Computed values

ZrHfI4Cl2 [C2, No. 5] (-2% biaxial strain in the (001) plane) was studied in r²SCAN+D3(BJ), where its volume equals 34.2 Å³ per atom.
Within r2SCAN, VTaSiC3 [P3m1, No. 156] is found to have a volume of 11.9 Å³ per atom.
MgGaAlSeSTe2 [P1] was studied in r2SCAN, where its volume equals 28.3 Å³ per atom.
intermetallic Sc2CuIn8 [P4/mmm, No. 123] was studied in r2SCAN, where its volume equals 22.2 Å³ per atom.
SrVF6 (strontium vanadium fluoride) [P-1, No. 2] was studied in r²SCAN+U, where its volume equals 12.5 Å³ per atom.
GaAl3N4 (gallium aluminum nitride) [I-42m, No. 121] was studied in HSE06, where its volume equals 10.6 Å³ per atom.
CuAsS [Pmn21] was studied in r²SCAN+rVV10, where its volume equals 17.0 Å³ per atom. When CuAsS (Pnma) is measured, the volume is 19.37 Å³/atom (diffraction).
Ge2C [Cmmm, No. 65] was studied in r2SCAN, where its volume equals 19.0 Å³ per atom.
Within r2SCAN, Sc2O2Se [Immm, No. 71] is found to have a volume of 16.7 Å³ per atom.
monoclinic Ga2S3 [Cc] was studied in LAK, where its volume equals 22.7 Å³ per atom. In experiments on Ga2S3 (Cc), the volume is 21.34 Å³/atom (294 K, diffraction).
InAl4P5 (indium aluminum phosphide) [Imm2, No. 44] was studied in MACE-MPA-0 (machine-learned potential), where its volume equals 21.8 Å³ per atom.
WVSe2S2 [P-6m2, No. 187] was studied in r2SCAN, where its volume equals 20.2 Å³ per atom.
platinous sulfide (PtS) [P42/m, No. 84] (+0.75% biaxial strain in the (001) plane) was studied in HISS+SOC, where its volume equals 17.1 Å³ per atom. Experimentally, unstrained PtS (P42/mmc) has a volume of 18.36 Å³/atom (diffraction).
Within HSE06, NaLi2F3 (sodium lithium fluoride) [Immm, No. 71] is found to have a volume of 10.0 Å³ per atom.
monoclinic rubidium tantalate was studied in r²SCAN+rVV10, where its volume equals 16.5 Å³ per atom. Experimentally, it has a volume of 16.53 Å³/atom (diffraction).
Within PBEsol, alpha-quartz silicon(IV) oxide [P3221, No. 154] is found to have a volume of 12.9 Å³ per atom. Measurements on SiO2 (P3221) find a volume of 12.58 Å³/atom (298 K, diffraction).